Computed values

(001) monoclinic Y2CoF8 surface in C2/m, #12, terminated by F (out of 3 F) over Co, from the bulk band edges
functional: hybrid DFT (HSE06)
surface electron affinity: 4.3 eV

BaPd2GaAl2 in Cmcm
functional: DFT (r2SCAN)
reflectance (450 nm): 51 %
reflectance (550 nm): 56 %
reflectance (633 nm): 55 %
reflectance (650 nm): 54 %

CsCl-type CoSi in Pm-3m
functional: DFT (r2SCAN)
elastic constant (C11): 324 GPa
elastic constant (C12): 162 GPa
elastic constant (C44): 101 GPa

(010) triclinic BiZrO4 surface in P-1, #2, terminated by a half-occupied layer of O over a half-occupied layer of O and Bi
functional: DFT (r2SCAN)
outer atoms move out from slab middle (O): -1.83 Å

(20-1) monoclinic SbB3O6 surface in C2, #5
functional: band alignment in G0W0 (on r²SCAN's bands)
surface ionisation energy by G0W0 at the most stable face: 9.41 eV
surface electron affinity by G0W0: 2.97 eV

tetragonal PrIr2Ge2 in P4/nmm, #129
functional: DFT (r2SCAN)
colour CIELAB (L*): 76
colour CIELAB (a*): -1
colour CIELAB (b*): 8
colour CIELAB (C*): 9

monoclinic Y(CN2)F in P21/m, #11, F-on-N antisite defect, position 2e, fractional coordinates 0.14, 0.25, 0.88, with the crystal's decomposition phases as atomic reservoirs
functional: r²SCAN with HSE06 band edges
remark: further charges may be stable
formation energy with Fermi level in mid gap: 1.92 eV

orthorhombic Li2AgCl3 in Fdd2, #43
functional: DFT (r2SCAN)
mean electron mass: 0.50 electron masses

orthorhombic Mn6CoOs in Cmmm, #65
functional: DFT (r2SCAN)
largest atomic moment: 3.58 μB
magnetisation: 0.95 T
size of the spin polarisation at Fermi level: 8 %
lead of parallel spins over the best other order: -270 meV per magnetic atom

orthorhombic Sr4NbVO8 in Cmmm, #65
functional: r²SCAN+U
energy above hull: 0.0 meV/atom
density: 5.25 g/cm³

tetragonal ScAu6Si2 in P4/mmm, #123
functional: DFT (r2SCAN)
states at Fermi level with spin-orbit coupling: 0.31 per eV per atom

K2AuAsS4 in P21/m
functional: r²SCAN+rVV10
nearest neighbours (As–S): 2.14 Å
nearest neighbours (Au–S): 2.30 Å
nearest neighbours (K–S): 3.17 Å

orthorhombic SrTa2F11 in Ibam, #72
functional: DFT (r2SCAN)
states at Fermi level with spin-orbit coupling: 0.07 per eV per atom

La2Pt2Ag3 in C2/m
functional: DFT (r2SCAN)
field gradient Vzz (La): 4.62 ×10²¹ V/m²
quadrupole coupling size (La): 23.0 MHz
highest NQR line (La): 4.76 MHz

half-Heusler YAuSn
functional: DFT (r2SCAN)
volume: 25 Å³ per atom
measured: YAuSn (P63mc): volume 22.87 Å³/atom (diffraction)

orthorhombic BaLaAgS3 in Cmcm, #63, holes
functional: r²SCAN + spin-orbit coupling
Seebeck coefficient at 300 K (doping 1e+18 per cm³): 556 μV/K
Seebeck coefficient at 300 K (doping 1e+19 per cm³): 363 μV/K
Seebeck coefficient at 300 K (doping 1e+20 per cm³): 200 μV/K
Seebeck coefficient at 300 K (doping 1e+21 per cm³): 80 μV/K

tetragonal Na2CaBr4 in I4/mmm, #139
functional: r²SCAN+rVV10
density: 3.34 g/cm³
energy above competing phases: 19 meV/atom
cohesive energy: 3.48 eV/atom

hexagonal Bi2Ge3O9 in P63/m, #176
functional: DFT (r2SCAN)
cohesive energy: 4.63 eV per atom

orthorhombic LiCuZnHfS4 in P222, #16, +2% uniaxial deformation along [010], cell otherwise fixed
functional: r²SCAN0
computed smallest direct gap: 3.607 eV

monoclinic BiSb3Se6 in P21/m, #11
functional: r²SCAN+rVV10
energy of formation: -0.3 eV per atom

tetragonal EuGd2S4 in I-42d, #122
functional: Boltzmann equation in the hybrid HSE06
remark: without scattering by spins, k-mesh untested
ratio of the best direction's lattice thermal conductivity to the worst's at 300 K by the Boltzmann equation in HSE06: 1.11
lattice thermal conductivity in HSE06 at 300 K in the worst direction: 1.36 W/(m K)
mean lattice thermal conductivity at 300 K by the Boltzmann equation in HSE06: 1.46 W/(m K)

wurtzite ZnO in P63mc, Na on Zn's site next to S on O's site
functional: hybrid DFT (HSE06)
remark: a level of Na_Zn may be missing
binding energy (positive if they attract) (Fermi level at mid-gap): -0.17 eV
binding energy (positive if they attract) (Fermi level at the conduction band's bottom): -0.17 eV
binding energy (positive if they attract) (between neutral defects): 0.51 eV

barytocalcite barium calcium carbonate
functional: DFT (r2SCAN)
energy above hull: 0.0 meV/atom
cohesive energy: 6.08 eV/atom
density: 3.70 g/cm³
measured: density 3.65 g/cm³ (barytocalcite, calculated from X-ray cell)

BaNi2Al9 in P6/mmm, Zn substituting for Ni, 1 in 4
functional: rev-vdW-DF2
density of states within about 0.4 eV of the Fermi level: 0.412 states/eV per atom